Calculated properties

## Ir2MoGa (I4/mmm)
DFT (PBEsol) results
remark: the magnetic order is undecided
maximum local magnetic moment: 0.42 Bohr magnetons
Js: 0.13 T
magnitude of the spin polarization at the Fermi level: 15 %
energy change from FM to the most stable non-FM ordering: 1 meV per magnetic atom

## Ca₂Ge₂O₆(O₂) (P1̄)
DFT (r2SCAN) results
maximum local magnetic moment: 0.65 Bohr magnetons
Js: 0.05 T
energy change from FM to the most stable non-FM ordering: -39 meV per magnetic atom

## FeRhIn₆ (Pmn2₁)
DFT (r2SCAN) results
maximum local magnetic moment: 2.07 Bohr magnetons
Js: 0.00 T
magnitude of the spin polarization at the Fermi level: 0.00 %
energy change from FM to the most stable non-FM ordering: -36 meV per magnetic atom

## MnMo₂O₇ (C2/c)
DFT (r2SCAN) results
maximum local magnetic moment: 4.02 Bohr magnetons
Js: 0.00 T
energy change from FM to the most stable non-FM ordering: -25 meV per magnetic atom

## Cu₂CoScO₅ (Pna2₁)
r2SCAN+U results
maximum local magnetic moment: 0.64 Bohr magnetons
Js: 0.25 T
energy change from FM to the most stable non-FM ordering: 1 meV per magnetic atom

## MgFeTi(PO₄)₃ (R3c)
r2SCAN+U results
maximum local magnetic moment: 4.00 Bohr magnetons
Js: 0.00 T
energy change from FM to the most stable non-FM ordering: -17 meV per magnetic atom

## B2 MnNi (Pm3̄m)
DFT (r2SCAN) results
maximum local magnetic moment: 3.79 Bohr magnetons
Js: 2.25 T
magnitude of the spin polarization at the Fermi level: 38 %
energy change from FM to the most stable non-FM ordering: 141 meV per magnetic atom

## Ru2TiSb (I4/mmm)
r2SCAN+rVV10 results
remark: the magnetic order is undecided
maximum local magnetic moment: 0.47 Bohr magnetons
Js: 0.19 T
magnitude of the spin polarization at the Fermi level: 88 %
energy change from FM to the most stable non-FM ordering: 2 meV per magnetic atom

## Li₃Nb₁₂O₃₁ (Pm)
DFT (r2SCAN) results
maximum local magnetic moment: 0.18 Bohr magnetons
Js: 0.00 T
energy change from FM to the most stable non-FM ordering: -77 meV per magnetic atom

## triclinic nickel metavanadate
DFT (r2SCAN) results
maximum local magnetic moment: 1.58 Bohr magnetons
Js: 0.00 T
energy change from FM to the most stable non-FM ordering: -1 meV per magnetic atom

## Be₈Ni₈Cr₁₄UO₄₀ (P2/m)
DFT (r2SCAN) results
maximum local magnetic moment: 2.47 Bohr magnetons
Js: 0.24 T
energy change from FM to the most stable non-FM ordering: -35 meV per magnetic atom

## MnAl₂ (C2/c)
DFT (r2SCAN) results
maximum local magnetic moment: 3.02 Bohr magnetons
Js: 0.00 T
magnitude of the spin polarization at the Fermi level: 0.00 %
energy change from FM to the most stable non-FM ordering: -123 meV per magnetic atom

## TaV₁₃S₂₆ (P3̄)
DFT (r2SCAN) results
remark: the magnetic order is undecided
maximum local magnetic moment: 1.40 Bohr magnetons
Js: 0.27 T
magnitude of the spin polarization at the Fermi level: 84 %
energy change from FM to the most stable non-FM ordering: 2 meV per magnetic atom

## Sc₃Fe₃InGa₈ (Pm3̄m)
DFT (r2SCAN) results
remark: the magnetic order is undecided
maximum local magnetic moment: 2.35 Bohr magnetons
Js: 0.00 T
magnitude of the spin polarization at the Fermi level: 0.00 %
energy change from FM to the most stable non-FM ordering: -177 meV per magnetic atom

## Cr₄TiMoN₆ (Pmmn)
DFT (r2SCAN) results
maximum local magnetic moment: 2.32 Bohr magnetons
Js: 0.00 T
magnitude of the spin polarization at the Fermi level: 0.00 %
energy change from FM to the most stable non-FM ordering: -139 meV per magnetic atom

## Cr₃Co₇Ga₆ (R3̄m)
DFT (r2SCAN) results
maximum local magnetic moment: 2.29 Bohr magnetons
Js: 0.30 T
magnitude of the spin polarization at the Fermi level: 72 %

## Sr2CuO3 (Immm)
r2SCAN+U results
maximum local magnetic moment: 0.53 Bohr magnetons
Js: 0.00 T
energy change from FM to the most stable non-FM ordering: -175 meV per magnetic atom
expt.: ordered moment = 0.06 μB (orthorhombic chain cuprate, single crystal, for Cu, muon spin rotation and neutron diffraction)

## Mn₅B₆ (Cmmm)
DFT (r2SCAN) results
maximum local magnetic moment: 2.43 Bohr magnetons
Js: 1.46 T
magnitude of the spin polarization at the Fermi level: 23 %
energy change from FM to the most stable non-FM ordering: 8 meV per magnetic atom

## Ce2Co3Ru (R-3m)
DFT (r2SCAN) results
maximum local magnetic moment: 1.65 Bohr magnetons
Js: 0.00 T
magnitude of the spin polarization at the Fermi level: 0.00 %

## Y₂FeSi₂ (C2/m)
DFT (r2SCAN) results
maximum local magnetic moment: 2.40 Bohr magnetons
Js: 0.00 T
magnitude of the spin polarization at the Fermi level: 0.00 %
energy change from FM to the most stable non-FM ordering: -72 meV per magnetic atom

## tricobalt phosphide (P4/nmm)
DFT (r2SCAN) results
remark: the magnetic order is undecided
maximum local magnetic moment: 2.03 Bohr magnetons
Js: 0.52 T
magnitude of the spin polarization at the Fermi level: 25 %
energy change from FM to the most stable non-FM ordering: 0.0 meV per magnetic atom

## Co₄GeB (Pnma)
DFT (r2SCAN) results
remark: the magnetic order is undecided
maximum local magnetic moment: 1.46 Bohr magnetons
Js: 0.00 T
magnitude of the spin polarization at the Fermi level: 0.00 %
energy change from FM to the most stable non-FM ordering: -2 meV per magnetic atom

## KBa₅Fe₇O₁₆ (I4̄)
r2SCAN+U results
maximum local magnetic moment: 3.71 Bohr magnetons
Js: 0.10 T
energy change from FM to the most stable non-FM ordering: -250 meV per magnetic atom

## MnP-type FeAs (Pnma)
DFT (r2SCAN) results
maximum local magnetic moment: 2.02 Bohr magnetons
Js: 0.00 T
magnitude of the spin polarization at the Fermi level: 0.00 %
energy change from FM to the most stable non-FM ordering: -148 meV per magnetic atom
expt.: ordered moment = 0.5 μB (MnP type, for Fe, double-helical magnetic order)